Simulation summary

Ca2PdO4 (Pbam), V on Pd's site; r2SCAN with HSE06 band edges (remark: further charges may be stable); N_unpaired (q = +1) 0.00; N_unpaired (q = 0) 1
LaCo2Al10 (Cmcm, orthorhombic); DFT (r2SCAN) (remark: metallic, and in good metals electrons carry most of the heat); B/G 1.46; longitudinal sound velocity 7.06 km s⁻¹; transverse elastic wave velocity v_t 4.23 km s⁻¹; mean sound velocity v_m 4.68 km s⁻¹; Θ_D 556 K; minimal lattice thermal conductivity (k_min) 1.4 W m-1 K-1
C14H8S2 (P21/c); HSE12; calculated E_gap 3.65 eV; vs experimental value: optical gap = 3.25 eV (powder, absorption edge in diffuse reflectance)
V4CuGa3 (P-4m2); DFT (r2SCAN); G 73 GPa; Young's modulus 184 GPa
KNaNpCl6 (P-31c, trigonal); r2SCAN+U; absolute value of eQV_zz/h at the sodium nucleus 0.335 MHz; Na NQR frequency ν_NQR (highest line) 0.168 MHz; principal EFG component V_zz at the Cl site 5.03 ×10²¹ V/m²; asymmetry parameter of the electric field gradient at Cl 0.47; absolute value of eQV_zz/h at the chlorine nucleus 9.93 MHz; Cl NQR frequency ν_NQR (highest line) 5.14 MHz
TaVAl (Imma, orthorhombic); DFT (r2SCAN); maximum ρλ over the transport axes 21.8 ×10⁻¹⁶ Ω m²
VSn3S7Te (P3m1, trigonal); r2SCAN+rVV10; density 4.595 g/cc; mean nearest-neighbour distance 2.561 angstrom; lattice constant a 3.639 angstrom; unit cell dimension c 23.93 angstrom; average nearest-neighbor distance at the 6-coordinate V site 2.446 angstrom
Be2Ru (P63/mmc); r2SCAN+D3(BJ)-ATM; density of states N(E) averaged over approximately E_F ± 0.4 eV 0.596 states/eV per atom
AgCd2InS4 (I-42m, tetragonal), indium vacancy (VIn); hybrid DFT (HSE06) (remark: further charges may be stable); E(3+/1+) - E_VBM 0.36 eV; E_CBM - E(3+/1+) 1.40 eV; E(1+/1−) - E_VBM 0.89 eV; E_CBM - E(1+/1−) 0.87 eV; E(1−/3−) - E_VBM 1.73 eV; E_CBM - E(1−/3−) 0.03 eV
amorphous silicon aluminum titanium oxide (Al/(Si+Al+Ti) = 0.39, Ti/(Si+Al+Ti) = 0.08); hybrid DFT (HSE06) (remark: a learned potential made the glass); calculated E_g (with band tails) 4.582 eV
Er2Ru3Ge5 (Ibam); DFT (r2SCAN); 5d-projected electron count per Er site in the occupied bands 2.1; occupied Er 5d band center relative to the Fermi level -3.03 eV; 4d-projected electron count per Ru site in the occupied bands 7.5; occupied Ru 4d band center relative to the Fermi level -2.66 eV; 4s-projected electron count per Ge site in the occupied bands 1.3; occupied Ge 4s band center relative to the Fermi level -9.31 eV
Sc3Rh5B2 (P4/mbm, tetragonal), neutral rhodium vacancy (VRh), site 2c at 0 0.5 0.5, Rh-rich; DFT (r2SCAN); formation enthalpy 2.52 eV
KBe2ScCl8 (R-3); r2SCAN+SOC; spin splitting ΔE_VB 0.00 meV; valence-band spin-splitting coefficient α 0.00 eV Å; spin splitting Δ_CB 0.00 meV; coefficient α of the linear-in-k spin splitting in the conduction band 0.00 eV Å
SrCa2WN4 (Pmn21, orthorhombic); DFT (r2SCAN); second-order elastic constant C11 142 GPa; second-order elastic constant C12 98.3 GPa; second-order elastic constant C13 81.1 GPa; second-order elastic constant C22 123 GPa; second-order elastic constant C23 62.7 GPa; second-order elastic constant C33 82.3 GPa
CaCl3F12 (R3c); DFT (r2SCAN); absolute value of eQV_zz/h at the chlorine nucleus 128 MHz; Cl NQR frequency ν_NQR (highest line) 63.8 MHz
NaCaMgCrSi4O12 (C2, monoclinic); r2SCAN+U; formation energy per atom -3.06 eV per atom
BaCuAs (P-6m2); r2SCAN+rVV10 and r2SCAN; second-order elastic constant C11 125 GPa; second-order elastic constant C12 37.6 GPa; second-order elastic constant C13 27.1 GPa; second-order elastic constant C33 108 GPa; second-order elastic constant C44 32.9 GPa
Sr3TbRhO6 (R-3c, rhombohedral), at 300 K; DFT (r2SCAN); cubic-to-harmonic force ratio in percent at classical thermal displacements 15; percentage of the inverse lifetime of heat-carrying phonons due to four-phonon collisions 5; Wigner coherence term as a percentage of total κ_L 8
Mg2Sn2GeO8 (C2, monoclinic); BLYP (remark: doubtful: it includes the strain energy of another functional's geometry); ΔH_mix relative to Mg2Ge3O8 (C2/m) and Mg2Sn3O8 (C2/m) 17.20 meV per atom
Bi4O4TeS (Cmmm, orthorhombic); DFT-PBEsol; ΔH_mix relative to Bi2O2S (Pnnm) and Bi2O2Te (Pnnm) 21.06 meV per atom
HfMnCo4 (F-43m, cubic); DFT (r2SCAN); minimum Co–Co interatomic distance 2.38 angstrom; nearest-neighbour Hf–Co distance 2.80 angstrom; nearest-neighbour Mn–Co distance 2.80 angstrom
Ag (001)/B-terminated TiB2 (0001); r2SCAN+rVV10; work of separation W_sep 2.87 J m⁻²; work of adhesion (limited to the metal's work of cohesion) 2.59 J m⁻²; wetting angle θ 0 degrees; vertical distance across the interface 2.10 angstrom
CsTaSiS5 (P-1, triclinic); r2SCAN+rVV10; calculated minimum direct energy gap 1.18 eV; calculated band gap including spin-orbit coupling 1.17 eV
V2P3O10 (P21/m, monoclinic); r2SCAN+U; separation of the two highest valence bands in the VBM spin channel 0.05 eV
LiTl2IrCl6 (P-3m1); r2SCAN+rVV10; electron effective mass m* 1.20 m_e
ScMg3Pt12 (P4/mmm, tetragonal); DFT (r2SCAN); G 90.1 GPa; Young's modulus 236 GPa; Poisson ratio 0.31; density 16.7 g/cc; K 209 GPa; universal anisotropy 0.43
TiRh4Zn2Ge (I4mm, tetragonal); SevenNet-l3i5 (machine-learned potential); G_H 32.67 GPa; Young's modulus (Voigt–Reuss–Hill average) 92.74 GPa; maximum phonon frequency at Γ (simulation cell) 244.3 1/cm; E_rel (reference: P4/mmm ordering, 100% unlike pairs) -3.077 meV per atom; Poisson's ratio ν_H in the Hill approximation 0.419; longitudinal wave speed c_L in a polycrystal 4.904 km s⁻¹
double perovskite Ca2AlTaO6, (010) slab, top layer 2 O, then Ca, from the bulk band edges; DFT (r2SCAN); surface IP 7.18 eV
Hg2ZnTe3 (Cc, monoclinic), iron incorporated on the zinc sublattice (FeZn); r2SCAN+rVV10 with HSE06 band edges; N_unpaired (q = +1) 5; N_unpaired (q = 0) 4
Ba3Zn2P4 (C2/m, monoclinic); DFT-PBEsol; formation energy per atom -0.87 eV per atom
Ba3In2Ga2 (C2/m, monoclinic); DFT (r2SCAN); reflectivity at 450 nm 47 %; reflectivity at 550 nm 44 %; reflectivity at 633 nm 48 %; reflectivity at 650 nm 49 %
SrRuAgP (P4/nmm, tetragonal); DFT (r2SCAN); second-order elastic constant C11 148 GPa; second-order elastic constant C12 65.6 GPa; second-order elastic constant C13 36.8 GPa; second-order elastic constant C33 72.9 GPa; second-order elastic constant C44 10.5 GPa; second-order elastic constant C66 83.3 GPa